Computed values

Sr3Cr2O6 in I4/mmm | r²SCAN+U | largest local spin moment inside an integration sphere: 2.30 Bohr magnetons
CsAgPaSe3 in Cmcm | r²SCAN+rVV10 | largest local spin moment inside an integration sphere: 1.00 Bohr magnetons
C$_{12}$H$_8$MnN$_2$O$_4$ in C2/c, No. 15 | r²SCAN+rVV10 | largest local spin moment inside an integration sphere: 4.17 Bohr magnetons
Ir$_3$CrV in P$\bar{1}$, No. 2 | r2SCAN meta-GGA | largest local spin moment inside an integration sphere: 2.35 Bohr magnetons
LaVSi3 in P63/mmc | r2SCAN meta-GGA | largest local spin moment inside an integration sphere: 1.27 Bohr magnetons | splitting between spin-up and spin-down bands averaged over the top 1 eV of filled states: 0.039 eV | mean spin splitting ⟨ΔE$_s$⟩ of the empty bands (lowest 1 eV): 0.049 eV | maximum current spin polarization: 0.0 % | ΔE (lowest non-altermagnetic order minus lowest altermagnetic order): 31 meV per magnetic atom
V$_2$Se$_3$ in C2/m, No. 12 | r²SCAN+rVV10 | largest local spin moment inside an integration sphere: 1.28 Bohr magnetons
InMn$_2$CrN in P4/mmm, No. 123 | r2SCAN meta-GGA | largest local spin moment inside an integration sphere: 3.20 Bohr magnetons
ZnVO$_5$As in Pnma, No. 62 | r2SCAN meta-GGA | largest local spin moment inside an integration sphere: 1.45 Bohr magnetons | splitting between spin-up and spin-down bands averaged over the top 1 eV of filled states: 0.004 eV | mean spin splitting ⟨ΔE$_s$⟩ of the empty bands (lowest 1 eV): 0.005 eV | ΔE (lowest non-altermagnetic order minus lowest altermagnetic order): 0.9 meV per magnetic atom
CoYSi in Pnma, No. 62 | r2SCAN meta-GGA | largest local spin moment inside an integration sphere: 1.09 Bohr magnetons | splitting between spin-up and spin-down bands averaged over the top 1 eV of filled states: 0.041 eV | mean spin splitting ⟨ΔE$_s$⟩ of the empty bands (lowest 1 eV): 0.060 eV | maximum current spin polarization: 18 % | ΔE (lowest non-altermagnetic order minus lowest altermagnetic order): 0.9 meV per magnetic atom
Cu$_2$Pd$_3$Co in P4/mmm, No. 123 | r2SCAN meta-GGA | largest local spin moment inside an integration sphere: 2.26 Bohr magnetons
C$_7$H$_7$MnN$_7$O in Cc, No. 9 | r²SCAN+rVV10 | largest local spin moment inside an integration sphere: 4.06 Bohr magnetons | splitting between spin-up and spin-down bands averaged over the top 1 eV of filled states: 0.016 eV | mean spin splitting ⟨ΔE$_s$⟩ of the empty bands (lowest 1 eV): 0.006 eV | ΔE (lowest non-altermagnetic order minus lowest altermagnetic order): 10 meV per magnetic atom
PaRb$_2$I$_5$Br in I4mm, No. 107 | r²SCAN+rVV10 | largest local spin moment inside an integration sphere: 0.98 Bohr magnetons
MnHgKCl$_5$ in C2/c, No. 15 | r²SCAN+U+rVV10 | largest local spin moment inside an integration sphere: 4.32 Bohr magnetons
Cr14MoO24 in P-1 | r²SCAN+U | largest local spin moment inside an integration sphere: 2.42 Bohr magnetons
VFr$_2$Cl$_5$F in I4mm, No. 107 | r²SCAN+U+rVV10 | largest local spin moment inside an integration sphere: 0.76 Bohr magnetons
FeLa$_3$SrLiO$_8$ in Amm2, No. 38 | r²SCAN+U | largest local spin moment inside an integration sphere: 3.15 Bohr magnetons
CuZrF6 in I4/mmm | r²SCAN+U | largest local spin moment inside an integration sphere: 0.85 Bohr magnetons
FeSbO$_2$At in P2$_1$/m, No. 11 | r²SCAN+rVV10 | largest local spin moment inside an integration sphere: 3.25 Bohr magnetons
Sn$_2$GaFe$_3$ in P6/mmm, No. 191 | r2SCAN meta-GGA | largest local spin moment inside an integration sphere: 2.47 Bohr magnetons
Yb2O2(CO3) in Cmcm | r2SCAN meta-GGA | largest local spin moment inside an integration sphere: 0.91 Bohr magnetons | splitting between spin-up and spin-down bands averaged over the top 1 eV of filled states: 0.003 eV | mean spin splitting ⟨ΔE$_s$⟩ of the empty bands (lowest 1 eV): 0.00 eV | ΔE (lowest non-altermagnetic order minus lowest altermagnetic order): 0.0 meV per magnetic atom
Ti$_5$Ba$_2$O$_9$ in Pmm2, No. 25 | r²SCAN+U | largest local spin moment inside an integration sphere: 0.68 Bohr magnetons | ΔE (lowest non-altermagnetic order minus lowest altermagnetic order): -56 meV per magnetic atom
GaMnSr$_2$O$_5$ in Fmmm, No. 69 | r²SCAN+U | largest local spin moment inside an integration sphere: 3.24 Bohr magnetons | splitting between spin-up and spin-down bands averaged over the top 1 eV of filled states: 0.019 eV | mean spin splitting ⟨ΔE$_s$⟩ of the empty bands (lowest 1 eV): 0.00 eV | ΔE (lowest non-altermagnetic order minus lowest altermagnetic order): 2.6 meV per magnetic atom; vs experiment: GaMnSr2O5 (Ima2): ordered moment = 3.16 μB (for Mn, neutron powder diffraction)
Mn$_2$Ac$_3$NaO$_9$ in P$\bar{3}$m1, No. 164 | r²SCAN+U | largest local spin moment inside an integration sphere: 2.50 Bohr magnetons
MgAgBaF$_6$ in C2/m, No. 12 | r2SCAN meta-GGA | largest local spin moment inside an integration sphere: 0.56 Bohr magnetons | splitting between spin-up and spin-down bands averaged over the top 1 eV of filled states: 0.028 eV | mean spin splitting ⟨ΔE$_s$⟩ of the empty bands (lowest 1 eV): 0.008 eV